- AlFeF6 (space group Fm-3m, no. 225): r2SCAN+U calculated band gap 4.13 eV
- NiRuSi4 (space group P4/mmm, no. 123): DFT-r2SCAN calculated band gap 0.00 eV
- SnCl3F (space group P63/m): DFT-HSE06 calculated band gap 4.31 eV
- LiF (lithium fluoride) (space group Fm-3m, no. 225): GW (G0W0@PBE) calculated band gap 13.81 eV [experiment: band gap = 14.0 eV]
- tetragonal YLiO2: DFT-r2SCAN calculated band gap 5.01 eV
- AlInO3 (space group Pm-3m, no. 221), in the LaAlO3 lattice: PW91 calculated band gap 0.00 eV
- PdLiSi (space group P4/nmm, no. 129): DFT-r2SCAN calculated band gap 0.00 eV
- KI (space group Fm-3m): r2SCAN+rVV10 calculated band gap 4.58 eV [experiment: optical gap = 5.8 eV (lowest absorption peak)]